Simulation summary

DFT-r2SCAN gives Ba3ScHf2O9 in P-3m1 (remark: metallic, and in good metals electrons carry most of the heat) a K/μ of 1.70, a longitudinal speed of sound of 6.12 km/s, a transverse speed of sound of 3.51 km/s, a mean acoustic wave velocity of 3.90 km/s, a Debye characteristic temperature of 475 K and a minimum lattice thermal conductivity of 1.2 W/m·K.

r2SCAN+rVV10 gives Te3Se in Pmmn a density of states at the Fermi energy of 0.24 per eV per atom.

r2SCAN+rVV10 gives ZnPd(NH3)4(C2O4)2·4H2O in #23 a N-site Vzz of -2.76 ×10²¹ V/m², a η of the EFG at N of 0.24, a size of the N NMR quadrupolar coupling CQ of 1.36 MHz, a highest ν_NQR(N) of 1.10 MHz, a Zn-site Vzz of 3.03 ×10²¹ V/m² and a η of the EFG at Zn of 0.10.

r2SCAN+U gives Mn3V(PO4)4 in #6 a ΔE_hull of 39 meV atom⁻¹ and a ρ_calc of 3.57 g/cm³.

RPA+ on r2SCAN's orbitals predicts that Li migration by the interstitial mechanism in ZnTe (zinc-blende, charge +1) (remark: this method missed its lab check) has a 3D migration barrier of 0.33 eV.

Measurements on CuIn5S8 (alloy, Fd-3m) find an electron mass of 0.2 m_e (fit to temperature-dependent Hall data). DFT-r2SCAN predicts that cubic spinel CuIn5S8 has a me* of 0.14 m_0.

DFT-r2SCAN gives CaPtGa3 in #107 a mean atoms-in-molecules (AIM) charge on Ca of 1.43 e, a mean atoms-in-molecules (AIM) charge on Pt of -1.50 e and a mean atoms-in-molecules (AIM) charge on Ga of 0.02 e.

DFT-r2SCAN predicts that Co2NbSn in #225 has a ΔEf of -0.13 eV per atom.

DFT-HSE06 predicts that the FeAl3 (101) surface in #136 (top layer Al, then Al and Al, from the bulk band edges) has a surface ionization energy of 4.18 eV.

r2SCAN+rVV10 gives CuAu-ordered CuAlSe2 in #115 a C11 of 118 GPa, a C12 of 15.6 GPa, a C13 of 14.8 GPa, a C33 of 25.2 GPa, a C44 of 13.7 GPa and a C66 of 10.8 GPa.

r2SCAN+rVV10 predicts that Tl2ScPuS4 in P2/m has a ΔE_hull of 19 meV atom⁻¹, a cohesive energy of 4.66 eV per atom, a ρ_calc of 6.89 g/cm³ and a ΔEf with SOC of -1.498 eV per atom.

r2SCAN+rVV10 gives C4H3BF2LiNO4 in Pnma a hole mass along the b-axis of 1.6 m_0.

DFT-PBEsol predicts that Nb3Si5C8 in #156 (under an applied pressure of 6 GPa) has an electronic density of states near the Fermi level (within about 0.4 eV) of 0.350 states/eV per atom.

DFT-r2SCAN predicts that Zn5SeS4 in #156 has an occupation n_3d per Zn atom of 10, a barycentre of the filled part of the Zn 3d band referenced to the valence band edge Ev of -6.60 eV, an occupation n_4p per Se atom of 5.2, a barycentre of the filled part of the Se 4p band referenced to the valence band edge Ev of -2.56 eV, an occupation n_3p per S atom of 5.2 and a barycentre of the filled part of the S 3p band referenced to the valence band edge Ev of -3.10 eV.

r2SCAN+rVV10 predicts that GdSb2 in #64 has a Gd-site Vzz of 4.48 ×10²¹ V/m², a η of the EFG at Gd of 0.59, a size of the Gd NMR quadrupolar coupling CQ of 137 MHz and a highest ν_NQR(Gd) of 72.6 MHz.

MACE-MPA-0+D3(BJ) (machine-learned potential) gives a 2D slab of Zr3Ti2S10 in #12 (2 layers thick) (remark: doubtful) a cleavage energy of 0.43 J m⁻².

DFT-r2SCAN predicts that Hg6Ge2O7 in #12 has an occupation n_5d per Hg atom of 9.9, a barycentre of the filled part of the Hg 5d band referenced to the valence band edge Ev of -5.44 eV, an occupation n_4s per Ge atom of 0.5, a barycentre of the filled part of the Ge 4s band referenced to the valence band edge Ev of -7.56 eV, an occupation n_4p per Ge atom of 1.0 and a barycentre of the filled part of the Ge 4p band referenced to the valence band edge Ev of -4.37 eV.

DFT-HSE06 gives Cs2Bi2O5 in P1 (-2.25% uniaxial strain along [100], other dimensions held) a theoretical minimum direct band gap of 2.915 eV.

Boltzmann equation in r2SCAN predicts that Ba5(BO3)3(CN) in C2221 has an average phonon linewidth-to-frequency ratio at 300 K from the Boltzmann transport equation with r2SCAN of 53.73 %.

rMS-RPBEl predicts that CsKSeS in #156 has a me* of 0.51 m_0.

DFT-r2SCAN predicts that Na2ZrOsO6 in #225 has a reflectance (λ = 450 nm) of 25 %, a reflectance (λ = 550 nm) of 15 %, a reflectance (λ = 633 nm) of 7 % and a reflectance (λ = 650 nm) of 6 %.

DFT-r2SCAN predicts that MgCrVS4 in Imma (remark: may be too low, without LO-TO splitting) has a max. phonon frequency of 408 cm⁻¹.

r2SCAN with HSE06 band edges gives a C-for-O substitution in Sr2PO3N in #62 (defect on 8d at 0.23, 0.53, 0.33, under the growth conditions where it forms most easily) a ΔEf(q = +2) with the Fermi energy at the VBM of 1.02 eV, a ΔEf(q = +1) with the Fermi energy at the VBM of 1.98 eV, a ΔEf(q = 0) with the Fermi energy at the VBM of 3.94 eV, a ΔEf(q = -1) with the Fermi energy at the VBM of 6.00 eV and a ΔEf(q = -2) with the Fermi energy at the VBM of 9.14 eV.

HSE06+SOC predicts that YMgInS4 in #74 has an undoped thermopower S at 900 K with relaxation time inversely proportional to the DOS of -943 μV K⁻¹.

rVV10 predicts that In2Te5 in #12 (uniaxial strain ∥ [010]: +0.75%) has a softest optical mode frequency at q = 0 (negative if unstable) of 33.08 cm⁻¹.

r2SCAN+U predicts that Ag2ZnFeO4 in #10 has a magnetization M of 0.52 Bohr magnetons per atom.

HSE06+SOC gives electrons in the conduction band of alpha-lithium amidoborane (LiBNH5) a Seebeck coefficient at 600 K and a carrier concentration of 1e+18 cm⁻³ of -516 μV K⁻¹, a Seebeck coefficient at 600 K and a carrier concentration of 1e+19 cm⁻³ of -320 μV K⁻¹ and a Seebeck coefficient at 600 K and a carrier concentration of 1e+20 cm⁻³ of -143 μV K⁻¹.

DFT-HSE06 gives antisite O on the N sublattice complexed with a vacant N site in sinoite (Si2N2O) (remark: v_N(0) can rearrange into a lower defect; v_N can rearrange into a lower defect) a pairing energy for Fermi energy at mid-gap (positive if bound) of 1.91 eV and a pairing energy for neutral pair from neutral constituents (positive if bound) of 3.27 eV.

r2SCAN shifted to the HSE06 gap gives Pr2(CN2)NBr in #65 a static index of refraction (electronic only) of 2.22, an electronic contribution to the dielectric constant of 4.94, a refractive index n (λ = 589 nm) of 2.31, a birefringence in the long-wavelength limit of 0.103, a birefringence at 589 nm of 0.111 and a direct optical absorption onset E_onset at 1 μm⁻¹ of 3.23 eV.

DFT-r2SCAN predicts that Mo3Si on InGaP2(001) has an interface energy of 0.78 J m⁻².

DFT-r2SCAN gives Ba5Pd2In in #140 a plasma frequency of 1.73 eV, a root-mean-square Fermi velocity of 2.58 ×10⁵ m/s, an electrical resistivity times electron MFP of 47.6 ×10⁻¹⁶ Ω m², an ωp,min of 1.37 eV, a largest principal plasma frequency of 1.88 eV and a product of resistivity and electron mean free path along the most favourable axis of 40.8 ×10⁻¹⁶ Ω m².

r2SCAN+U+rVV10 gives Rb2LiMnCl6 in #164 a saturation magnetization of 0.19 T.